Computed values

r²SCAN predicts that the barium zinc oxide BaZnO2 (#33) (remark: signs depend on the cell's orientation) has an electrons' part of the Pockels coefficient (r33) of -1.83 pm/V, an electrons' part of the Pockels coefficient (r23) of 0.92 pm/V, an electrons' part of the Pockels coefficient (r13) of 1.28 pm/V, an electrons' part of the Pockels coefficient (r51) of 1.38 pm/V and an electrons' part of the Pockels coefficient (r42) of 0.92 pm/V.
r²SCAN+rVV10 predicts that MgPTe3 (C2/m) has a bulk modulus of 23 GPa.
r²SCAN predicts that CsCrH3 (P63/mmc) has a largest spin moment within a sphere of 2.83 μB.
r²SCAN gives alpha-TeO2 (#92) a mean linear thermal expansion at 300 K of 15.4 ppm/K, a fully quasi harmonic thermal expansion at 300 K of 17.0 ppm/K, a mean Gruneisen parameter at 300 K of 0.81, a thermal pressure at 300 K of 1.8 MPa/K, a zero point swelling of 0.64 % of volume and a volume at 300 K of 15.31 Å³/atom. Experiment gives it a linear thermal expansion coefficient of 4.9 10⁻⁶/K (tetragonal, single crystal, along c), a Grüneisen parameter of 0.9 (295 K, from thermal expansion and heat capacity) and a volume of 14.66 Å³/atom (diffraction).
r²SCAN predicts that the In-Ga-Bi compound InGa5Bi6 (#156) (pressurized to 8 GPa) has a change in volume of -13.04 %.
GGA-PBEsol predicts that MgTa2O6 (C2/m) has a bulk modulus of 118 GPa. Experiment gives MgTa2O6 (P42/mnm) a bulk modulus of 205.8 GPa (powder, high-pressure synchrotron X-ray diffraction).
r²SCAN+U gives the calcium lanthanum vanadium oxide CaLaV2O6 (#6) an electron density of states mass of 2.8 m_e, an effective density of conduction states at 300 K of 1.2e+20 per cm³, a distance to the next conduction band of its spin of 0.10 eV, a hole mass of 3.1 m_e, a hole density of states mass of 4.7 m_e and an effective density of valence states at 300 K of 2.5e+20 per cm³.
r²SCAN gives Li3In2 (R-3m) (+0.5% biaxial strain in the (0001) plane) a strain normal to the (0001) plane of -0.034 %.
r²SCAN predicts that the Zr-Ni-Au-Al compound Zr2Ni3AuAl2 (#156) has an elastic constant (C11) of 267 GPa, an elastic constant (C12) of 115 GPa, an elastic constant (C13) of 99.1 GPa, an elastic constant (C33) of 269 GPa, an elastic constant (C44) of 71.0 GPa and an elastic constant (C14) of 8.5 GPa.
r²SCAN+rVV10 predicts that Mg (0001)/Ti (0001), fit 4 has a work of separation of 2.53 J/m², a shortest distance across of 2.79 Å and a contact potential of -0.862 eV.
r²SCAN+rVV10 predicts that the rubidium actinium thorium telluride Rb3AcTh2Te6 (#12) has an energy of formation of -1.49 eV per atom.
HSE gives Ba2SiAs4 (#122) a computed band gap of 1.21 eV.
r²SCAN+rVV10 shifted to the HSE06 gap gives the rubidium potassium gold arsenide RbKAu4As2 (#82) a refractive index at long wavelengths of 3.41, an electronic permittivity of 11.6, a refractive index at 589 nm of 4.37, a birefringence at long wavelengths of 0.769, a birefringence at 589 nm of 2.841 and an onset of direct absorption at 1 per μm of 1.28 eV.
r²SCAN gives BaCa8Mg4 (I4/mmm) a bulk modulus of 20 GPa.
r²SCAN gives the titanium tantalum aluminum carbide TiTaAlC (#187) a reflectance (450 nm) of 44 %, a reflectance (550 nm) of 41 %, a reflectance (633 nm) of 46 % and a reflectance (650 nm) of 47 %.
r²SCAN+rVV10 predicts that C24H16O4 (#5) has an energy above hull of 221 meV/atom, a cohesive energy of 5.44 eV/atom and a density of 1.55 g/cm³.
r²SCAN+U predicts that LiMnO2 (Pmmn) has a net moment of 0.00 μB per atom.
r²SCAN gives the palladium copper silicide Pd2CuSi4 (#166) an interband ε2 (0.5 eV) of 48, an interband ε2 (0.75 eV) of 49, an interband ε2 (1 eV) of 34, an interband ε2 (1.25 eV) of 22, an interband ε2 (1.5 eV) of 18 and an interband ε2 (2 eV) of 17.
r²SCAN predicts that inverse perovskite Sm3InN has a states at the Fermi level per eV per atom of its element (Sm 5d) of 0.56, a states at the Fermi level per eV per atom of its element (In 5s) of 0.00, a states at the Fermi level per eV per atom of its element (In 5p) of 0.012 and a states at the Fermi level per eV per atom of its element (N 2p) of 0.040.
HSE gives the cesium thallium molybdenum chloride Cs2TlMoCl6 (#225) a computed least direct gap of 3.71 eV.
r²SCAN+rVV10 shifted to the HSE06 gap predicts that the cesium thallium iodide Cs4TlI5 (#79) has a refractive index at long wavelengths of 1.81, an electronic permittivity of 3.26, a refractive index at 589 nm of 1.86, a birefringence at long wavelengths of 0.004, a birefringence at 589 nm of 0.001 and a Abbe number of 20.
r²SCAN gives CaSc4Ni5 (P4/mmm) an absorption of a small sphere in water (400 to 700 nm) of 23 μm²/μm³ and an absorption of a small sphere in water (700 to 1350 nm) of 7.4 μm²/μm³.
DFT-LDA predicts that a neutral Mo vacancy (next to 4 S and 2 Se) in TiMo3S7Se (Pm) (24-atom cell) (remark: doubtful: the cell, or its vacuum, may be too small for this result) has a density of states within about 0.4 eV of the Fermi level of 0.494 states/eV per atom.
r²SCAN gives a (101)-oriented surface of La-Pd-In compound LaPd4In2 (#139) (outermost layer half a layer of La, subsurface In) a surface energy of 1.15 J/m².